Ba2AuO2Cl (R-3m) was studied in HSEsol, where its theoretical bandgap energy equals 3.5 eV.
Within DFT (LDA), RuPtNi3Al5 (P4mm, tetragonal) is found to have a theoretical bandgap energy of 0.0 eV.
Within HSEsol, GePb8C3 (P3m1) (+1% biaxial strain in the (0001) plane) is found to have a theoretical bandgap energy of 0.0 eV.
Within DFT-HSE06, Fr2KLuI6 (Fm-3m, cubic) is found to have a theoretical bandgap energy of 4.6 eV.
Ba4Zn3 (R-3m, rhombohedral) was studied in DFT-r2SCAN, where its theoretical bandgap energy equals 0.0 eV.
FrHS2O6F2 (C2/c, monoclinic) was studied in DFT-HSE06, where its theoretical bandgap energy equals 7.6 eV.
rhombohedral potassium niobium oxide (R3m, rhombohedral) (-1.5% biaxial strain in the (11-20) plane) was studied in DD-RSH-CAM, where its theoretical bandgap energy equals 4.6 eV.
Within DFT-HSE06, Ba4RhAuCl2 (P2/m) is found to have a theoretical bandgap energy of 0.0 eV.
Within mBEEF, SrTe2 (I4/mcm) is found to have a theoretical bandgap energy of 0.7 eV.
CrIn2SnAs4 (I-42m, tetragonal) was studied in HSE06+D3, where its theoretical bandgap energy equals 0.1 eV.
Within HSE06+D3(BJ), NbSe2Br2 (P-1, triclinic) is found to have a theoretical bandgap energy of 1.8 eV.
Cs3Sc2NpTe6 (C2/m) was studied in DFT-HSE06, where its theoretical bandgap energy equals 1.6 eV.
Within DSH, In3ScO6 (R-3) is found to have a theoretical bandgap energy of 4.5 eV.
Zn2Pb3SnS6 (P3m1, trigonal) was studied in N12-SX (remark: doubtful: so small a gap may close between the k-points), where its theoretical bandgap energy equals 0.0 eV.
Experiment gives RuO2 (P42/mnm) a band gap of 0 eV (rutile, metallic, no gap). Within r2SCANh, rutile-type ruthenium oxide is found to have a theoretical bandgap energy of 0.3 eV.
WNiPt2 (I4/mmm, tetragonal) was studied in DFT-r2SCAN, where its theoretical bandgap energy equals 0.0 eV.
Sc3Pd7 (C2/m) was studied in DFT-r2SCAN, where its theoretical bandgap energy equals 0.0 eV.
Within DFT-HSE06, Zn4H2SCl4 (I41/amd) is found to have a theoretical bandgap energy of 4.8 eV.
Within r2SCAN+rVV10, Ag4PtSe3 (P21/c, monoclinic) is found to have a theoretical bandgap energy of 0.8 eV.
Within DFT-r2SCAN, a 2D sheet of Pb2SSe is found to have a theoretical bandgap energy of 1.8 eV.
Within DFT-HSE06, Ca2BiF (P4/nmm, tetragonal) is found to have a theoretical bandgap energy of 1.5 eV.
Within r2SCAN+U, cuprous fluoride (CuF) (Pnma, orthorhombic) is found to have a theoretical bandgap energy of 0.4 eV.
Within DFT-HSE06, Sr2TlInBr6 (R3, rhombohedral) is found to have a theoretical bandgap energy of 4.4 eV.
Nb2PtCo3 (R-3m, rhombohedral) was studied in PBEsol+DMFT, where its theoretical bandgap energy equals 0.0 eV.
CaTi2O4 (I41/a, tetragonal) was studied in r2SCANh, where its theoretical bandgap energy equals 1.7 eV.
Within B1WC, K2PtP2 (Cmcm, orthorhombic) is found to have a theoretical bandgap energy of 1.7 eV.
Experimentally, AgAlO2 (R-3m) has a band gap of 3.2 eV (3-layer polytype, powder, diffuse reflectance). delafossite silver aluminum oxide (R-3m, rhombohedral) was studied in WC, where its theoretical bandgap energy equals 1.5 eV.
PdVTe6 (P-1, triclinic) was studied in r2SCAN+rVV10, where its theoretical bandgap energy equals 0.0 eV.
Within DFT-HSE06, Hf2N2Se (C2/m) is found to have a theoretical bandgap energy of 1.4 eV.
Within DFT-r2SCAN, BeCd5Te6 (P3m1, trigonal) (+2.4% biaxial strain in the (11-20) plane) is found to have a theoretical bandgap energy of 1.0 eV.
The (10-10) surface of TaWN (P31m) (4.5 Å film) was studied in r2SCAN+D3(BJ)-ATM, where its theoretical bandgap energy equals 0.0 eV.
Within DFT-HSE06, YGa2AlN4 (Pmm2, orthorhombic) (on the lattice of ScGa2AlN4) is found to have a theoretical bandgap energy of 3.2 eV.